{"compound": "Hg3UO6", "space_group": "R-3", "method": "r2SCAN+rVV10", "D_calc [g/cm3]": 9.89, "energy relative to the most stable decomposition products [meV per atom]": 175, "cohesive energy per atom [eV atom⁻¹]": 3.92}
{"compound": "trigonal SbI3", "method": "r2SCAN+D3", "volume [A^3/atom]": 41.7, "experiment": "volume = 42.20 Å³/atom (diffraction)"}
{"compound": "CuCdSbSe4", "space_group": "I-4", "method": "r2SCAN+rVV10 with independent particles and HSE06's gap, where absorption reaches 1 per μm", "absorption onset (α = 1 μm⁻¹) [eV]": 0.98}
{"compound": "ordered W0.75Mo0.25Si2", "space_group": "Immm", "system": "(010) face, 3.9 Å thick", "method": "vdW-DF-cx", "N(E) within ~0.2 eV of E_F [states/eV per atom]": 1.083}
{"compound": "CuCrO4", "space_group": "P6_422", "method": "DFT-r2SCAN", "D_calc [g/cm3]": 3.70, "cohesive energy per atom [eV atom⁻¹]": 4.51}
{"compound": "2H-CdI2", "method": "r2SCAN+rVV10", "D_calc [g/cm3]": 5.65, "energy relative to the most stable decomposition products [meV per atom]": -80, "cohesive energy per atom [eV atom⁻¹]": 2.12, "experiment": "density = 5.67 g/cm³ (α (C6)), cohesive energy = 126 kcal/mol (CdI2 type)"}
{"compound": "Ca2ZnAs2", "space_group": "I4/mmm", "method": "DFT-r2SCAN", "E_form [eV atom⁻¹]": -1.00}
{"compound": "Mg6PdAl2", "space_group": "P-62m", "system": "wavelength: 532, thickness: 10", "method": "DFT-PBE", "chroma C*": 1, "solar absorption efficiency of a flat surface [%]": 18, "daylight transmittance at a film thickness of 10 nm [%]": 18, "width of the spectral range with hyperbolic behavior [eV]": 0.00, "polarization-dependent reflectance difference (532 nm) [points]": 2}
{"compound": "ordered HfS0.5SeTe0.5", "space_group": "Pm", "system": "freestanding sheet, 4 monolayers", "method": "r2SCAN+rVV10", "cleavage energy [J/m2]": 0.29}
{"compound": "ordered Hf0.5Ti0.25Zr0.25N", "space_group": "I-4m2", "method": "PET-MAD-S 1.6 (machine-learned potential)", "lowest zone-center optical phonon frequency (negative if imaginary) [cm-1]": 126.8}
{"compound": "Au3TaTe4", "space_group": "P2/m", "method": "r2SCAN+rVV10", "volume [A^3/atom]": 27.5}
{"compound": "Ba2ZrTiO6", "space_group": "P4mm", "method": "DFT-r2SCAN", "volume [A^3/atom]": 13.9}
{"compound": "BaY2MnS5", "space_group": "I4/mcm", "method": "DFT-r2SCAN", "magnetic moment per atom [μB per atom]": 0.00}
{"compound": "ZnSe (dopant: Li, doping density: 10^18/cm³, growth: 500 °C at anion share 1)", "method": "VASP (PBEsol with hybrid band edges)", "remark": "in holes, at the solubility limit", "log10 doping limit (cm⁻³)": 14.47}
{"compound": "Mn5Si3-type Y5Si3", "method": "DFT-r2SCAN", "transport spin polarization (negative if minority spins dominate) [%]": 0.0, "smallest principal value of the plasma frequency tensor [eV]": 1.66, "largest plasma energy ħω_p along any direction [eV]": 1.74, "resistivity–MFP product [10⁻¹⁶ Ω m²]": 42.5, "resistivity–mean free path product along the most favorable axis [10⁻¹⁶ Ω m²]": 34.4, "ρ_0λ along the worst transport axis [10⁻¹⁶ Ω m²]": 48.3}
{"compound": "BaCu2Sn2", "space_group": "C2/m", "method": "DFT-r2SCAN", "width of the spectral range with hyperbolic behavior [eV]": 0.00, "chroma C*": 4, "CIELAB lightness": 76, "CIELAB a*": -3, "CIE 1976 colour parameter b*": 2, "minimum plasma energy over polarizations [eV]": 3.49}
{"compound": "Li2CrO3", "space_group": "C2/c", "method": "r2SCAN+U", "max. atomic moment [Bohr magnetons]": 1.67, "saturation magnetisation μ_0M_s [T]": 0.00, "magnetic energy difference ΔE = E_other − E_FM (lowest-energy other order) [meV per magnetic atom]": -23}
{"compound": "ordered GaTe0.5Se0.5", "space_group": "P3m1", "system": "freestanding sheet, 2 monolayers", "method": "PET-OMat-S+D3(BJ) (machine-learned potential)", "cleavage energy [J/m2]": 0.35}
{"compound": "K2SnTe2", "space_group": "Immm", "method": "r2SCAN+rVV10", "D_calc [g/cm3]": 4.09, "energy relative to the most stable decomposition products [meV per atom]": 201, "cohesive energy per atom [eV atom⁻¹]": 2.78, "density of states at the Fermi level [per eV per atom]": 0.41}
{"compound": "Sm6Cu16Al7", "space_group": "Fm-3m", "method": "DFT-r2SCAN", "remark": "4f moments left out", "magnetic moment per atom [μB per atom]": 0.00}
{"compound": "PuMo2O7", "space_group": "Cmc2_1", "method": "DFT-r2SCAN", "remark": "the magnetic order is undecided", "max. atomic moment [Bohr magnetons]": 4.19, "saturation magnetisation μ_0M_s [T]": 0.45, "Fermi-level spin polarization magnitude [%]": 49, "magnetic energy difference ΔE = E_other − E_FM (lowest-energy other order) [meV per magnetic atom]": 0.0}
{"compound": "La2N", "space_group": "R-3m", "method": "PBEsol with the coupling to phonons", "Sommerfeld constant γ [mJ/(mol K²)]": 11.39}
{"compound": "Na3TlF6", "space_group": "P2_1/c", "method": "DFT-r2SCAN", "E_form [eV atom⁻¹]": -2.61}
{"compound": "ZrRu2Si2", "space_group": "I4/mmm", "method": "DFT-r2SCAN", "D_calc [g/cm3]": 7.48, "energy relative to the most stable decomposition products [meV per atom]": 26, "cohesive energy per atom [eV atom⁻¹]": 6.36, "density of states at the Fermi level [per eV per atom]": 0.32}
{"compound": "NaLiBe2As2", "space_group": "P63/mmc", "method": "DFT-r2SCAN", "E_form [eV atom⁻¹]": -0.53}
{"compound": "NaLaO2", "space_group": "I41/amd", "method": "r2SCAN, of the electrons alone, at long wavelengths", "n": 1.907, "Δn": 0.028}
{"compound": "Y2O2Se", "space_group": "P-3m1", "method": "DFT-HSE06", "calculated band-gap energy [eV]": 3.14}
{"compound": "Sr4NiCo2O9", "space_group": "Imm2", "method": "DFT-r2SCAN", "max. atomic moment [Bohr magnetons]": 1.86, "saturation magnetisation μ_0M_s [T]": 0.00, "magnetic energy difference ΔE = E_other − E_FM (lowest-energy other order) [meV per magnetic atom]": -2}
{"compound": "Li2CdGeTe4", "space_group": "I-4", "method": "DFT-HSE06", "calculated band-gap energy [eV]": 1.77}
{"compound": "half-Heusler ScPdSb", "system": "P = 6 GPa", "method": "GW (G0W0 from PBE)", "calculated band-gap energy [eV]": 0.50, "experiment": "ScPdSb (F-43m) at ambient pressure: band gap = 0.23 eV"}
{"compound": "hexagonal La2O2S", "method": "vdW-DF-cx", "E_form [eV atom⁻¹]": -3.40, "experiment": "formation enthalpy = -3.573 eV/atom (powder, average of compiled experimental values)"}
{"compound": "PbIBr", "space_group": "I4/m", "method": "DFT-PBE", "magnetic moment per atom [μB per atom]": 0.00}